Simulation summary

r2SCAN meta-GGA gives the (001) surface plane of ScFeC2 (No. 129) (ScC termination above C) an outer atoms move out from slab middle (Sc) of -0.14 Å and an outer atoms move out from slab middle (C) of 0.01 Å.

r2SCAN meta-GGA gives Zn2InSbO6 (No. 146) an electron density of states mass of 0.23 m_e, an effective density of conduction states at 300 K of 2.8e+18 per cm³, a distance to the next conduction band of 4.45 eV, a hole mass of 4.2 m_e, a hole density of states mass of 8.3 m_e and an effective density of valence states at 300 K of 6e+20 per cm³.

r2SCAN meta-GGA predicts that Pd3Pt2Au3 (No. 71) has a states at the Fermi level per eV per atom of its element (Pd 4d) of 1.15, a states at the Fermi level per eV per atom of its element (Pt 5d) of 1.46 and a states at the Fermi level per eV per atom of its element (Au 5d) of 0.32.

r2SCAN meta-GGA gives W2Rh5Pt (No. 38) a resistivity times mean free path along worst axis of 13.2 ×10⁻¹⁶ Ω m².

r2SCAN meta-GGA gives TiZn2Al5 (C2/m) a nearest neighbours (Zn–Al) of 2.56 Å and a nearest neighbours (Ti–Al) of 2.75 Å.

r2SCAN meta-GGA predicts that PaSnN (No. 129) has a site moments (Pa) of 0.39 μB.

HSE06 + spin-orbit coupling gives hole-type charge carriers in wurtz-stannite AgCd2GaS4 a Seebeck coefficient at 300 K (doping 1e+18 per cm³) of 526 μV/K, a Seebeck coefficient at 300 K (doping 1e+19 per cm³) of 331 μV/K, a Seebeck coefficient at 300 K (doping 1e+20 per cm³) of 163 μV/K and a Seebeck coefficient at 300 K (doping 1e+21 per cm³) of 69 μV/K.

r2SCAN+rVV10 predicts that a film of ScNi2(110) on SrTiO3(110) has a shortest distance across of 1.94 Å and an interface dipole of 0.16 eV.

r2SCAN meta-GGA gives Sc7Fe2Se2 (No. 44) an electrons per atom (filled shells, Sc 3d) of 1.9, a band centre from the Fermi level (filled shells, Sc 3d) of -1.47 eV, an electrons per atom (filled shells, Fe 3d) of 6.9, a band centre from the Fermi level (filled shells, Fe 3d) of -2.01 eV, an electrons per atom (filled shells, Se 4p) of 4.8 and a band centre from the Fermi level (filled shells, Se 4p) of -4.74 eV.

r2SCAN meta-GGA gives Al in place of Ge or Si at the interface of Ge on Si(110) (1.59×10¹⁴ per cm²) a segregation energy (from the interior of Si) of -0.58 eV, a segregation energy (from the interior of Ge) of 0.06 eV and a partition energy (inside Ge less inside Si) of -0.65 eV.

PET-OMat-S (machine-learned potential) predicts that CsKZnPb (No. 40) has a volume of 43.1 Å³/atom.

r2SCAN meta-GGA predicts that La5Ta2O12 (No. 12) has a bulk modulus of 142 GPa.

r2SCAN+rVV10 shifted to the HSE06 gap gives Li2CaHfCl8 (No. 2) an onset of direct absorption at 1 per μm of 5.17 eV, a calculated onset above band gap of 0.23 eV, an onset of direct absorption at 10 per μm of 5.62 eV, a direct absorption at 589 nm of 0.00 per μm and an efficiency of an ideal solar cell 0.5 μm thick by direct absorption of 0.0 %.

r2SCAN meta-GGA predicts that Ge5Se4S (C2/m) has a bulk over shear modulus of 1.27, a longitudinal sound speed of 4.86 km/s, a transverse sound speed of 3.01 km/s, a mean sound speed of 3.32 km/s, a Debye temperature of 354 K and a minimum lattice thermal conductivity of 0.78 W/(m K).

r2SCAN+U gives CsNpBr6 (R-3m) a calculated band gap of 0.79 eV.

r2SCAN meta-GGA gives SrBeO2 (No. 122) a formation energy of -2.81 eV/atom.

HSE06 hybrid DFT gives Ca3Mn2Si3O12 (No. 15) a volume of 11.0 Å³/atom. Experiment gives Ca3Mn2Si3O12 (Ia-3d) a volume of 10.99 Å³/atom (diffraction).

r2SCAN meta-GGA predicts that MgB (No. 63) has a density of 2.38 g/cm³, an energy above competing phases of 134 meV/atom, a cohesive energy of 3.95 eV/atom and a states at Fermi level of 0.20 per eV per atom.

HSE06 hybrid DFT gives K2NiF4-type K2FeF4 a sizes of the largest moments within atomic spheres (Fe) of 3.44 μB.

GGA-PBEsol gives Zr2NiGa3 (No. 166) a density of states within about 0.4 eV of the Fermi level of 0.814 states/eV per atom and a highest zone-centre vibration of the computed cell of 296.3 cm⁻¹.

r2SCAN meta-GGA gives Ni2PtAu (No. 123) a site moments (Ni) of 0.85 μB and a site moments (Pt) of 0.40 μB.

HSE06 hybrid DFT gives a tantalum-on-lanthanum antisite (TaLa) in monoclinic LaTaO4 (remark: further charges may be stable) a transition level above valence band (+2/+1) of 4.44 eV and a transition level below conduction band (+2/+1) of 0.58 eV.

r2SCAN+rVV10 predicts that the (10-1) surface plane of La3SnTe2 (No. 15) has a surface energy of 0.66 J/m2.

r2SCAN shifted to the HSE06 gap gives Ca2NpVO6 (No. 14) a calculated onset above band gap of 0.22 eV, an onset of direct absorption at 10 per μm of 2.27 eV, a direct absorption at 589 nm of 0.33 per μm and an efficiency of an ideal solar cell 0.5 μm thick by direct absorption of 17.6 %.

HSE06 hybrid DFT predicts that a randomly mixed alloy of ScNb0.65Ta0.35O4 (No. 13) has a calculated band gap with spin-orbit coupling of 5.25 eV, a calculated least direct gap of 5.26 eV and a calculated gap bowing of 0.61 eV.

Boltzmann equation in the hybrid HSE06 gives ordered ZnSn0.5Ge0.5N2 (No. 7) (temperature: 300) a mean lattice thermal conductivity in HSE06 at 300 K of 45.2 W/(m K), a lattice thermal conductivity in its worst direction at 300 K by the Boltzmann equation in HSE06 of 43.56 W/(m K), a ratio of the best direction's lattice thermal conductivity to the worst's at 300 K by the Boltzmann equation in HSE06 of 1.11, a mean width of the phonons, as a share of their frequency, at 300 K by the Boltzmann equation in HSE06 of 0.69 % and a share of the lattice thermal conductivity that is tunnelling between modes at 300 K by the Boltzmann equation in HSE06 of 0.36 %.

r2SCAN meta-GGA gives LaGdO2Te (No. 107) a mean Bader basin volume (La) of 19.9 Å³, a mean Bader basin volume (Gd) of 16.5 Å³, a mean Bader basin volume (O) of 13.4 Å³ and a mean Bader basin volume (Te) of 42.4 Å³.

r2SCAN meta-GGA predicts that the (011) surface of WCoBe (Imma) has a surface energy of 3.14 J/m2.

r2SCAN meta-GGA predicts that the (103) surface plane of Na4Ag2O (No. 139) has a surface energy of 0.31 J/m2.

r2SCAN meta-GGA gives ScPt5Al2 (I4/mmm) a wavelength (dip in reflectance) of 650 nm and a reflectance (dip in reflectance) of 49 %.

optB88-vdW gives ilmenite-type ZnSiO3 (R-3) (-0.75% uniaxial strain along [1-100]) a calculated band gap of 4.01 eV.

r2SCAN meta-GGA gives CsSb2F7 (No. 15) an energy above hull of 20 meV/atom, a cohesive energy of 3.83 eV/atom, a density of 4.50 g/cm³ and a formation energy with spin-orbit coupling of -2.631 eV/atom.